{"compound": "K₃V₅O₁₄", "space_group": "P1̄", "method": "r2SCAN+rVV10", "volume [Å³ per atom]": 14.7, "experiment": "K3V5O14 (P31m): volume = 14.72 Å³/atom (100 K, diffraction)"}